Pb4S3SeTe4 (space group P3m1) by rVV10 -> density of states within about 0.4 eV of the Fermi energy 0.850 states/eV per atom
AlNiPtCo2Si (space group I212121) by DFT (r2SCAN) -> density of states within about 0.4 eV of the Fermi energy 0.836 states/eV per atom, frequency of the highest optical mode at Γ in the computed cell 431.4 cm⁻¹
iron silicide (Fe3Si) (space group Pm-3n) by DFT (LDA) -> density of states within about 0.4 eV of the Fermi energy 0.945 states/eV per atom, spin polarization P close to the Fermi level 9.05 %, largest on-site spin moment 1.811 μB, magneto-crystalline anisotropy energy per atom (positive values indicate an easy axis) 0.000 meV/atom, Ku 0.000 MJ/m³, orbital part of the moment on the most strongly magnetic element 0.041 μB; vs measured: Fe3Si (D0_3 (AlFe3 type), Fm-3m): magnetic anisotropy constant = 0.0108 MJ/m³ (0 K); Fe3Si (Fm-3m): ordered moment = 2.4 μB (for Fe)
titanium cobalt silicide (TiCo6Si5) (space group Cmmm) by DFT (PBEsol) -> density of states within about 0.4 eV of the Fermi energy 0.763 states/eV per atom, spin polarization P close to the Fermi level -4.45 %, largest on-site spin moment 0.236 μB
Fe2Co2Pd5Au3 (space group Cm) by hybrid DFT (HSE06) -> density of states within about 0.4 eV of the Fermi energy 0.274 states/eV per atom, spin polarization P close to the Fermi level -27.48 %, largest on-site spin moment 3.525 μB
Ti-Cu-Zn-Al compound TiCu4ZnAl2 (space group P4/mmm) by DFT (PBEsol) -> density of states within about 0.4 eV of the Fermi energy 0.402 states/eV per atom
Ag-Al compound AgAl5 (space group P3m1) by SCAN+rVV10 -> density of states within about 0.4 eV of the Fermi energy 0.356 states/eV per atom
hafnium zirconium niobium nitride (HfZr3NbN5) (space group R3m) by SG4 -> density of states within about 0.4 eV of the Fermi energy 0.336 states/eV per atom
magnesium copper zinc sulfide (Mg2Cu3ZnS6) (space group P2/m) by BLYP -> density of states within about 0.4 eV of the Fermi energy 0.361 states/eV per atom
ordered La3As0.5P1.5 (space group Cm) by r²SCAN+D3(BJ)-ATM -> density of states within about 0.4 eV of the Fermi energy 0.760 states/eV per atom, enthalpy of mixing ΔH_mix from the P-3m1 end members La3P2 and La3As2 1.761 meV/atom
Pd-Cu-In compound PdCu4In (space group Cmmm) by DFT (PBEsol) -> density of states within about 0.4 eV of the Fermi energy 0.351 states/eV per atom
hafnium vanadium tin sulfide (HfVSn2S8) (space group P3m1), spins alternating (10-10) planes by rVV10 -> density of states within about 0.4 eV of the Fermi energy 0.280 states/eV per atom, largest on-site spin moment 0.942 μB, total energy referenced to the ferromagnetically initialised calculation 56.03 meV per V atom